Simulation summary

We ran SevenNet-l3i5 (machine-learned potential) on HfTiB2 [Amm2, no. 38] and found that its atomic volume is 12 Å3/atom.
When a random alloy of Nb5Se3Te [I4/m] is calculated with DFT (r2SCAN), the atomic volume is 20 Å3/atom.
Experiment gives RhLaO3 (Pnma) a volume of 12.43 Å³/atom (294 K, diffraction). We ran DFT (r2SCAN) on RhLaO3 [Pnma, no. 62] and found that its atomic volume is 13 Å3/atom.
We ran DFT (r2SCAN) on Sr4Ca3Sn3N2 [Cmmm] and found that its atomic volume is 27 Å3/atom.